DFT (PBEsol) predicts that YRhTe in F-43m has a lowest optical phonon at the zone centre (negative if imaginary) of 149.3 cm⁻¹, a mean linear thermal expansion coefficient at 300 K of 10.15 10⁻⁶/K, a mean Grüneisen parameter at 300 K of 1.900, a heat capacity at constant pressure at 300 K of 73.05 J/(mol K) and an entropy at 298.15 K of 108.54 J/(mol K).
DFT (PBEsol) gives lithium zinc phosphide (LiZnP) in F-43m a lowest optical phonon at the zone centre (negative if imaginary) of 236.1 cm⁻¹, a mean linear thermal expansion coefficient at 300 K of 15.00 10⁻⁶/K, a mean Grüneisen parameter at 300 K of 1.345, a heat capacity at constant pressure at 300 K of 66.12 J/(mol K) and an entropy at 298.15 K of 73.47 J/(mol K).
DFT (PBEsol) gives Mg2AsN3 in Cmc21 a lowest optical phonon at the zone centre (negative if imaginary) of 180.2 cm⁻¹, a mean electronic relative permittivity of 4.794, a mean linear thermal expansion coefficient at 300 K of 4.655 10⁻⁶/K, a mean Grüneisen parameter at 300 K of 0.785, a heat capacity at constant pressure at 300 K of 105.06 J/(mol K) and an entropy at 298.15 K of 87.72 J/(mol K).
DFT (r2SCAN) gives Sc₃In₂AlN₆ in P2/m a lowest optical phonon at the zone centre (negative if imaginary) of 120.2 cm⁻¹, a mean linear thermal expansion coefficient at 300 K of 9.280 10⁻⁶/K, a mean Grüneisen parameter at 300 K of 2.022, a heat capacity at constant pressure at 300 K of 238.2 J/(mol K) and an entropy at 298.15 K of 220.2 J/(mol K).
DFT (PBEsol) gives MgZn₂S₃ in P3m1 a lowest optical phonon at the zone centre (negative if imaginary) of 55.47 cm⁻¹, a mean linear thermal expansion coefficient at 300 K of 5.634 10⁻⁶/K, a mean Grüneisen parameter at 300 K of 0.654, a heat capacity at constant pressure at 300 K of 134.16 J/(mol K) and an entropy at 298.15 K of 170.76 J/(mol K).
DFT (PBEsol) predicts that SnCoGe in F-43m has a lowest optical phonon at the zone centre (negative if imaginary) of 154.8 cm⁻¹, a mean linear thermal expansion coefficient at 300 K of 13.53 10⁻⁶/K, a mean Grüneisen parameter at 300 K of 2.067, a heat capacity at constant pressure at 300 K of 74.16 J/(mol K) and an entropy at 298.15 K of 107.34 J/(mol K).
DFT (r2SCAN) predicts that cubic perovskite BaNbO₃ in Pm-3m (under 5 GPa pressure) has a lowest optical phonon at the zone centre (negative if imaginary) of 145.7 cm⁻¹, a mean linear thermal expansion coefficient at 300 K of 5.724 10⁻⁶/K, a mean Grüneisen parameter at 300 K of 1.426, a heat capacity at constant pressure at 300 K of 101.70 J/(mol K) and an entropy at 298.15 K of 105.50 J/(mol K).
DFT (r2SCAN) predicts that K2PdCl4 in P4/mmm has a lowest optical phonon at the zone centre (negative if imaginary) of 87.69 cm⁻¹, a mean linear thermal expansion coefficient at 300 K of 39.84 10⁻⁶/K, a thermal expansion coefficient across the c axis at 300 K of 31.68 10⁻⁶/K, a thermal expansion coefficient along the c axis at 300 K of 56.17 10⁻⁶/K, a mean Grüneisen parameter at 300 K of 1.360 and a heat capacity at constant pressure at 300 K of 173.39 J/(mol K).
DFT (r2SCAN) predicts that CdP2 in I4122 has a lowest optical phonon at the zone centre (negative if imaginary) of 65.79 cm⁻¹, a mean linear thermal expansion coefficient at 300 K of 7.927 10⁻⁶/K, a mean Grüneisen parameter at 300 K of 0.765, a heat capacity at constant pressure at 300 K of 66.27 J/(mol K) and an entropy at 298.15 K of 90.12 J/(mol K). As measured, CdP2 (P43212) has a heat capacity of 68.19 J/(mol K) (300 K).
DFT (PBEsol) gives CaBa₃ in Fm-3m a lowest optical phonon at the zone centre (negative if imaginary) of 63.30 cm⁻¹, a mean linear thermal expansion coefficient at 300 K of 18.83 10⁻⁶/K, a mean Grüneisen parameter at 300 K of 0.728, a heat capacity at constant pressure at 300 K of 104.52 J/(mol K) and an entropy at 298.15 K of 235.20 J/(mol K).
DFT (PBEsol) predicts that BeCu₂SnS₄ in I-42m has a lowest optical phonon at the zone centre (negative if imaginary) of 79.66 cm⁻¹, a mean linear thermal expansion coefficient at 300 K of 7.460 10⁻⁶/K, a mean Grüneisen parameter at 300 K of 0.937, a heat capacity at constant pressure at 300 K of 175.20 J/(mol K) and an entropy at 298.15 K of 224.16 J/(mol K).
PET-OMAD-S (machine-learned potential) predicts that Mg₃PCl₃ in Pm-3m has a lowest optical phonon at the zone centre (negative if imaginary) of 90.45 cm⁻¹, a mean linear thermal expansion coefficient at 300 K of 19.50 10⁻⁶/K, a mean Grüneisen parameter at 300 K of 1.662, a heat capacity at constant pressure at 300 K of 166.04 J/(mol K) and an entropy at 298.15 K of 213.43 J/(mol K).
DFT (r2SCAN) gives Y₂Se₂Te in Immm a lowest optical phonon at the zone centre (negative if imaginary) of 41.78 cm⁻¹, a mean linear thermal expansion coefficient at 300 K of 8.123 10⁻⁶/K, a mean Grüneisen parameter at 300 K of 0.797, a heat capacity at constant pressure at 300 K of 121.00 J/(mol K) and an entropy at 298.15 K of 203.70 J/(mol K).
DFT (LDA) gives strontium oxide (SrO) in P6₃/mmc (initialized in the wurtzite phase) a lowest optical phonon at the zone centre (negative if imaginary) of 125.3 cm⁻¹, a mean linear thermal expansion coefficient at 300 K of 8.569 10⁻⁶/K, a thermal expansion coefficient across the c axis at 300 K of 6.932 10⁻⁶/K, a thermal expansion coefficient along the c axis at 300 K of 11.84 10⁻⁶/K, a mean Grüneisen parameter at 300 K of 1.139 and a heat capacity at constant pressure at 300 K of 44.30 J/(mol K). When SrO (Fm-3m) is measured, the heat capacity is 45 J/(mol K) (298.15 K, evaluated compilation). When SrO (NaCl type, Fm-3m) is measured, the linear thermal expansion coefficient is 13.5 10⁻⁶/K and the linear thermal expansion coefficient is 13.7 10⁻⁶/K (mean coefficient on heating, labelled alpha-1000). When SrO (cubic, Fm-3m) is measured, the linear thermal expansion coefficient is 13.53 10⁻⁶/K (298 to 1273 K). When SrO (rock-salt, Fm-3m) is measured, the Grüneisen parameter is 1.68 (thermodynamic, from thermal expansion, compressibility and specific heat).
DFT (PBEsol) gives ScSn2NbO6 in Amm2 a lowest optical phonon at the zone centre (negative if imaginary) of 64.65 cm⁻¹, a mean electronic relative permittivity of 6.284, a mean linear thermal expansion coefficient at 300 K of 4.683 10⁻⁶/K, a mean Grüneisen parameter at 300 K of 0.551, a heat capacity at constant pressure at 300 K of 203.6 J/(mol K) and an entropy at 298.15 K of 241.1 J/(mol K).
DFT (PBEsol) predicts that half-Heusler LuNiSb in F-43m (under 8 GPa pressure) has a lowest optical phonon at the zone centre (negative if imaginary) of 179.4 cm⁻¹, a mean linear thermal expansion coefficient at 300 K of 7.596 10⁻⁶/K, a mean Grüneisen parameter at 300 K of 1.529, a heat capacity at constant pressure at 300 K of 71.55 J/(mol K) and an entropy at 298.15 K of 99.75 J/(mol K).
DFT (r2SCAN) gives In2STe2 in Imm2 a lowest optical phonon at the zone centre (negative if imaginary) of 47.72 cm⁻¹, a mean linear thermal expansion coefficient at 300 K of 10.55 10⁻⁶/K, a mean Grüneisen parameter at 300 K of 0.497, a heat capacity at constant pressure at 300 K of 119.90 J/(mol K) and an entropy at 298.15 K of 216.75 J/(mol K).
PET-OMAD-S (machine-learned potential) gives Ca₂Ir in Fm-3m a lowest optical phonon at the zone centre (negative if imaginary) of 142.0 cm⁻¹, a mean linear thermal expansion coefficient at 300 K of 11.00 10⁻⁶/K, a mean Grüneisen parameter at 300 K of 1.114, a heat capacity at constant pressure at 300 K of 72.72 J/(mol K) and an entropy at 298.15 K of 117.45 J/(mol K).
DFT (r2SCAN) gives alpha-tin monosulfide (SnS) in Pnma (under 4.5 GPa pressure) a lowest optical phonon at the zone centre (negative if imaginary) of 43.71 cm⁻¹, a mean linear thermal expansion coefficient at 300 K of 8.613 10⁻⁶/K, a mean Grüneisen parameter at 300 K of 0.771, a heat capacity at constant pressure at 300 K of 47.36 J/(mol K) and an entropy at 298.15 K of 73.16 J/(mol K). In the lab, SnS (Pnma) at ambient pressure shows a heat capacity of 49.3 J/(mol K) (298 K) and a standard entropy of 77 J/(mol K) (298.15 K, evaluated compilation). In the lab, SnS (α, Pnma) at ambient pressure shows a linear thermal expansion coefficient of 14.1 10⁻⁶/K (300 K, average over axes).
PET-OMAD-S (machine-learned potential) predicts that Ga₃AlP₂Sb₂ in Cmm2 has a lowest optical phonon at the zone centre (negative if imaginary) of 63.08 cm⁻¹, a mean linear thermal expansion coefficient at 300 K of 4.782 10⁻⁶/K, a mean Grüneisen parameter at 300 K of 0.569, a heat capacity at constant pressure at 300 K of 182.40 J/(mol K) and an entropy at 298.15 K of 254.72 J/(mol K).
PET-OMAD-S (machine-learned potential) gives Y₆In₂O in Fm-3m a lowest optical phonon at the zone centre (negative if imaginary) of 52.40 cm⁻¹, a mean linear thermal expansion coefficient at 300 K of 12.68 10⁻⁶/K, a mean Grüneisen parameter at 300 K of 1.496, a heat capacity at constant pressure at 300 K of 217.62 J/(mol K) and an entropy at 298.15 K of 341.64 J/(mol K).
DFT (r2SCAN) predicts that tetragonal lanthanum vanadate (LaVO4) in I4₁/amd has a lowest optical phonon at the zone centre (negative if imaginary) of 84.49 cm⁻¹, a mean linear thermal expansion coefficient at 300 K of 2.710 10⁻⁶/K, a mean Grüneisen parameter at 300 K of 0.440, a heat capacity at constant pressure at 300 K of 113.10 J/(mol K) and an entropy at 298.15 K of 125.70 J/(mol K). Experiment gives LaVO4 (P21/c) a linear thermal expansion coefficient of 9.74 10⁻⁶/K (303 to 1173 K, high-temperature powder XRD).
DFT (PBEsol) gives CrB-type nickel monoboride (NiB) a lowest optical phonon at the zone centre (negative if imaginary) of 206.3 cm⁻¹, a mean linear thermal expansion coefficient at 300 K of 8.486 10⁻⁶/K, a mean Grüneisen parameter at 300 K of 1.809, a heat capacity at constant pressure at 300 K of 37.86 J/(mol K) and an entropy at 298.15 K of 34.46 J/(mol K). Experiment gives it a heat capacity of 34.63 J/(mol K) (298.15 K) and a standard entropy of 30.1 J/(mol K) (298 K).
PET-OMAD-S (machine-learned potential) predicts that Sc₂YN₃ in Immm has a lowest optical phonon at the zone centre (negative if imaginary) of 187.4 cm⁻¹, a mean linear thermal expansion coefficient at 300 K of 9.261 10⁻⁶/K, a mean Grüneisen parameter at 300 K of 1.942, a heat capacity at constant pressure at 300 K of 120.12 J/(mol K) and an entropy at 298.15 K of 107.58 J/(mol K).